* Rb$_3$LiHg$_2$F$_9$ [P$\bar{3}$m1]: DFT-r2SCAN mean atomic volume 16 A^3/atom
* Na$_2$HOCl [P2$_1$/m]: r2SCAN+D3(BJ)-ATM mean atomic volume 15 A^3/atom
* SrCu$_3$Au$_2$ [P6/mmm]: DFT-r2SCAN mean atomic volume 18 A^3/atom
* La$_3$CeNd$_2$N$_6$ [C2/m]: DFT-r2SCAN mean atomic volume 18 A^3/atom
* C6H14I4N2O2Zn [P-1]: r2SCAN+rVV10 mean atomic volume 14 A^3/atom; vs lab value: volume = 14.78 Å³/atom (293 K, diffraction)
* Ta$_5$Se$_2$ [I4/mmm]: optB86b-vdW mean atomic volume 19 A^3/atom
* SnS [P$\bar{4}$3m]: r2SCAN+rVV10 mean atomic volume 25 A^3/atom; vs lab value: SnS (Pnma): volume = 24.19 Å³/atom (diffraction)
* CaHI$_2$ [C2/m]: r2SCAN+rVV10 mean atomic volume 33 A^3/atom
* MoBr$_3$ [Pmmn]: DFT-PBEsol mean atomic volume 30 A^3/atom; vs lab value: volume = 28.70 Å³/atom (298 K, diffraction)
* Al1 Cl3 [C2/m, #12]: r2SCAN+D4 mean atomic volume 22 A^3/atom; vs lab value: volume = 22.09 Å³/atom (diffraction)
* LaAu$_3$O$_6$ [P2$_1$/m]: DFT-r2SCAN mean atomic volume 14 A^3/atom
* ZrSn$_2$S$_2$Se$_4$ [C2/m], external pressure of 2 GPa: vdW-DF3-opt1 mean atomic volume 23 A^3/atom
* Y$_2$O$_2$Te [I4/mmm]: PET-OMAD-S (machine-learned potential) mean atomic volume 18 A^3/atom
* Y$_3$Fe$_2$Al$_4$ [P$\bar{1}$]: DFT-r2SCAN mean atomic volume 19 A^3/atom
* Rb5AsSe4Cl2 [Amm2]: r2SCAN+rVV10 mean atomic volume 37 A^3/atom
* Cs3AgPb4 [Pmmn]: DFT-r2SCAN mean atomic volume 46 A^3/atom
* K$_3$ZnNp$_2$O$_9$ [P$\bar{3}$m1]: DFT-r2SCAN mean atomic volume 14 A^3/atom
* MnZn$_5$ [P4/mmm]: DFT-r2SCAN mean atomic volume 14 A^3/atom
* RbCaCl$_3$ [I4/mcm]: r2SCAN+rVV10 mean atomic volume 29 A^3/atom
* Nb$_2$MoSe$_2$Te$_4$ [P3m1]: rev-vdW-DF2 mean atomic volume 25 A^3/atom
* In$_5$CN$_4$ [I4/m], (110) biaxial strain, ε = +2.25%: CHGNet 0.3.0 (machine-learned potential) mean atomic volume 14 A^3/atom
* Ta$_4$GaTe$_2$Se$_2$S$_4$ [Imm2]: optB88-vdW mean atomic volume 23 A^3/atom
* olivine LiNiPO$_4$: vdW-DF2 mean atomic volume 11 A^3/atom; vs lab value: volume = 9.81 Å³/atom (diffraction)
* PdSeO$_3$ [C2/m]: r2SCAN+rVV10 mean atomic volume 15 A^3/atom; vs lab value: PdSeO3 (P21/m): volume = 15.14 Å³/atom (193 K, diffraction)